| Compound | Space group | Method | Basal-plane resistivity due to electron-phonon scattering at 300 K [μΩ·cm] | Phonon contribution to the c-axis resistivity at 300 K [μΩ·cm] | Electron mean free path (EMFP) at 300 K [nm] | experimental value |
|---|---|---|---|---|---|---|
| Hf$_{2}$Ge | I4/mcm, no. 140 | GGA-PBEsol | 34.05 | 12.73 | 9.051 | resistivity = 40 μΩ cm (polycrystal, 293 K, four-probe) |